DFT results

## orthorhombic IrSbS (space group Pca21)
r²SCAN results
volume: 18.7 Å³/atom
measured: volume 18.23 Å³/atom (diffraction)